* AlP (P4_2/mnm, tetragonal), compare: structure: RPBE volume in RPBE 22.33 Å³ per atom, formation energy in RPBE -0.573 eV per atom [experimental value: AlP (zinc blende, F-43m): formation enthalpy -167 kJ/mol (298 K)]
* calcite LuBO3 (R-3c), compare: structure: RPBE volume in RPBE 11.93 Å³ per atom, formation energy in RPBE -2.904 eV per atom [experimental value: volume 11.31 Å³/atom (diffraction)]